{"compound": "B1 RbBr", "system": "r2SCAN+rVV10 optimized structure", "experimental value": "band gap = 7.5 eV (at an uncertain temperature)", "method": "G₀W₀@r2SCAN", "theoretical least direct gap [eV]": 7.41}
{"compound": "HfFe₅B₂", "space_group": "Immm, No. 71", "method": "r²SCAN", "elastic constant (C11) [GPa]": 289, "elastic constant (C12) [GPa]": 140, "elastic constant (C13) [GPa]": 195, "elastic constant (C22) [GPa]": 381, "elastic constant (C23) [GPa]": 100, "elastic constant (C33) [GPa]": 325}